Calculated properties

Within r2SCAN+rVV10, Sr2Rh2Br (P6_3/mmc) is found to have a mean atomic volume of 27 Å³/atom.
Within DFT-r2SCAN, AgCu2F6 (C2/m) (at 300 K) is found to have a median phonon MFP for thermal transport of 7.7 nm, a median vg of heat-carrying phonons of 2.0 km s⁻¹ and a median relaxation time τ of the heat carriers of 3.5 ps.
Within DFT-HSE06, electrons in TmH3 (P-3c1) is found to have a thermoelectric power (TEP) at 900 K with doping of 1e+18 per cubic centimetre of 9 μV/K, a thermoelectric power (TEP) at 900 K with doping of 1e+19 per cubic centimetre of -65 μV/K and a thermoelectric power (TEP) at 900 K with doping of 1e+20 per cubic centimetre of -136 μV/K.
Within DFT-r2SCAN, La2Cu3AgAs4 (P-4m2) is found to have an interband contribution to ε2 at 3 eV of 15 and an interband contribution to ε2 at 5 eV of 7.9.
A (010) slab of CoPSe (Pbca) (outermost layer Se, subsurface CoP, from the bulk band edges) was studied in DFT-HSE06, where its surface electron affinity χ equals 4.4 eV.
La3Ni7Ru2 (R-3m) was studied in DFT-r2SCAN, where its Vzz(Ru) equals -2.43 ×10²¹ V/m², its EFG asymmetry parameter η at the Ru site equals 0.00, its Ru NQCC (absolute value) equals 27.0 MHz and its highest NQR transition frequency for Ru equals 8.11 MHz.
Within DFT-r2SCAN, SrHg2In2 (I4/mmm) is found to have a hyperbolic window width of 0.00 eV and an avg. Im ε_inter for λ from 800 to 2500 nm of 23.
The neutral Al vacancy (5-fold site) in LaPtPdAl2 (P4/nmm) (30-atom cell, from the pure elements) was studied in DFT-PBEsol, where its energy of formation equals 2.0 eV.
Rh2TaSn (I4/mmm) was studied in DFT-r2SCAN, where its interband contribution to ε2 at 0.5 eV equals 32, its interband contribution to ε2 at 0.75 eV equals 35, its interband contribution to ε2 at 1 eV equals 25, its interband contribution to ε2 at 1.25 eV equals 20, its interband contribution to ε2 at 1.5 eV equals 19 and its interband contribution to ε2 at 2 eV equals 19.
V5Mo4Al (P4/mmm) was studied in DFT-r2SCAN, where its interband contribution to ε2 at 3 eV equals 22 and its interband contribution to ε2 at 5 eV equals 14.
Within DFT-r2SCAN, Cu12Sb4S13 (I-43m) is found to have a net spin moment with SOC of 1.86 μB per formula unit.
BaPb (Cmcm) was studied in r2SCAN + SOC (remark: The undoped crystal's own electrons and holes change the coefficient by 10 μV/K or more up to 10²¹ per cm³ at 300 K, up to 10²¹ at 600 K and up to 10²¹ at 900 K, and the second set's often at heavier doping and lower temperature too. Those values, of which some even have their sign reversed, hang on the overlap, and on giving electrons and holes the same relaxation time. r2SCAN can close a real gap. HSE06 gives these bands no gap), where its intrinsic σ/τ along the a axis at 300 K equals 81 ×10¹⁸ per Ω m s, its intrinsic σ/τ along the a axis at 600 K equals 81 ×10¹⁸ per Ω m s, its intrinsic σ/τ along the a axis at 900 K equals 82 ×10¹⁸ per Ω m s, its conductivity-to-relaxation-time ratio (undoped, b direction, 300 K) equals 20 ×10¹⁸ per Ω m s, its conductivity-to-relaxation-time ratio (undoped, b direction, 600 K) equals 21 ×10¹⁸ per Ω m s and its conductivity-to-relaxation-time ratio (undoped, b direction, 900 K) equals 24 ×10¹⁸ per Ω m s.
Within r2SCAN+rVV10, Cmcm ScSi(111) on Fm-3m CaF2(110), fit 4 is found to have a shortest nearest-neighbour distance across the interface of 2.06 Å and an interface dipole of 2.20 eV.
Within DFT-r2SCAN, La8GaGe5 (I-4) is found to have a mean atomic volume of 30 Å³/atom.
Within DFT-HSE06, Ra2CeReO6 (Fm-3m) is found to have a calculated Eg (direct) of 1.26 eV.
Within DFT-r2SCAN, NiMn2N2 (I4/mmm) is found to have a NN Ni–N separation of 1.87 Å and a NN Mn–N separation of 2.03 Å.
ordered Na2AuP0.5Sb0.5 (Amm2) was studied in MS1 (remark: doubtful), where its electron band mass equals 0.15 m0.
Within GFN1-xTB (tight binding), Nb (Fddd) (remark: doubtful: it relaxed to a cell whose proportions differ from the given one's by over 8%) is found to have a lowest zone-center optical phonon frequency (negative if imaginary) of 57.28 cm-1.
Within DFT-r2SCAN, Y2Ni2Au (P4/mbm) is found to have a mean atoms-in-molecules (AIM) basin volume for Y of 15.0 Å3, a mean atoms-in-molecules (AIM) basin volume for Ni of 18.3 Å3 and a mean atoms-in-molecules (AIM) basin volume for Au of 27.4 Å3.
Within DFT-r2SCAN, Sc2C (P-3m1) (at 600 K) is found to have a median group velocity of heat-carrying phonons along the direction of lowest thermal conductivity of 4.4 km s⁻¹ and a τ_median of heat carriers along the axis of smallest κ of 17 ps.
Within DFT-HSE06, HfZrO4 (P21/c) is found to have a calculated band gap of 5.4 eV.
When MgCu2SiSe4 (Pmn21) is measured, the volume is 21.98 Å³/atom (293 K, diffraction). Within DFT-r2SCAN, MgCu2SiSe4 (Pmn21) is found to have a mean atomic volume of 22 Å³/atom.
CuSc2TaN4 (P6_3/mmc) was studied in DFT-r2SCAN, where its magnetization M equals 0.0 μB/atom.
Ag3AuIn8 (Pm-3m) was studied in DFT-r2SCAN, where its NN Ag–In separation equals 2.86 Å and its NN Au–In separation equals 2.86 Å.